Simulation summary

Pb3S2Te in P-3m1, P-3m1 order with 33% unlike pairs by HSE => unit cell dimension a 4.344 Å, unit-cell parameter c 10.65 Å, calculated density 7.761 g/cm³, mean NN distance 3.038 Å
BeP2 in P2_1/c, electron carriers by r2SCAN + spin-orbit coupling => highest power factor normalised by the relaxation time at 300 K 9.9 ×10¹⁰ W/(m K² s), highest power factor normalised by the relaxation time at 600 K 26 ×10¹⁰ W/(m K² s), highest power factor normalised by the relaxation time at 900 K 47 ×10¹⁰ W/(m K² s)
AgNiI4 in C2, +4.5% shear strain between [010] and [100] by WC => largest atomic spin magnetic moment 1.139 μB
Nb3Co5B2 in P4/mbm by r²SCAN => E_f -0.31 eV per atom
CsH4I3 in C2/m by r2SCAN+rVV10 => calculated direct band gap with SOC 1.92 eV
Cr2ZnGe in I4/mcm by r²SCAN => maximum on-site magnetic moment 3.23 μB, magnetisation μ0M 0.00 T, absolute spin polarisation at the Fermi level 0.00 %, energy change from FM to the most stable non-FM ordering -337 meV per magnetic atom
Ca3NF3 in Pm-3m by HSE => calculated direct band gap 3.37 eV, calculated band gap with SOC 3.37 eV
GaAl4Sb5 in Imm2 by r²SCAN => VBM shift per unit temperature at 300 K excluding lattice expansion 0.17 meV/K, fixed-lattice zero-point renormalisation of the valence band edge 22 meV, valence band edge shift at 300 K (fixed lattice) 59 meV
Ba2CaO3 in P-3m1 by r²SCAN => elastic constant C11 130 GPa, elastic constant C12 58.7 GPa, elastic constant C13 56.2 GPa, elastic constant C33 155 GPa, elastic constant C44 47.9 GPa, elastic constant C14 1.3 GPa
BaInSn in P3m1 by r²SCAN => In quadrupolar coupling constant CQ (absolute value) 28.6 MHz, highest ν_NQR(In) 4.77 MHz, Vzz at the Sn nucleus -2.50 ×10²¹ V/m², ηQ(Sn) 0.00
TmAgSi in P-62m by r2SCAN + spin-orbit coupling (remark: The undoped crystal's own electrons and holes change the coefficient by 10 μV/K or more up to 10²¹ per cm³ at 300 K, up to 10²¹ at 600 K and up to 10²¹ at 900 K, and the second set's often at heavier doping and lower temperature too. Those values, of which some even have their sign reversed, hang on the overlap, and on giving electrons and holes the same relaxation time. r2SCAN can close a real gap. In the DFT code and without spin-orbit coupling, HSE06 gives these bands no gap) => Seebeck coefficient α at 300 K without doping -15 μV K⁻¹, Seebeck coefficient α at 600 K without doping -15 μV K⁻¹, Seebeck coefficient α at 900 K without doping -7 μV K⁻¹
CoCrN2 in R3m by r²SCAN => calculated band gap 0.00 eV
glassy (In2O3)0.449(SnO2)0.551 by r2SCAN+rVV10 (remark: a learned potential made the glass) => harmonic specific heat at 100 K 0.161 J g⁻¹ K⁻¹, harmonic specific heat at 150 K 0.235 J g⁻¹ K⁻¹, harmonic specific heat at 200 K 0.292 J g⁻¹ K⁻¹, harmonic specific heat at 250 K 0.334 J g⁻¹ K⁻¹, harmonic specific heat at 300 K 0.364 J g⁻¹ K⁻¹, harmonic specific heat at 400 K 0.402 J g⁻¹ K⁻¹
1T-ZrS2 in P-3m1 by r2SCAN+D4 => compression modulus 34 GPa; vs experimental value: bulk modulus 32.7 GPa (powder, synchrotron XRD without pressure medium)
InBiV2O8 in I-4 by GAM (remark: doubtful) => directional harmonic mean hole mass ⟨1/mh*⟩⁻¹ 1.734 m₀
Y4Rh in Pm by r²SCAN => Y–Rh nearest-neighbor distance 2.73 Å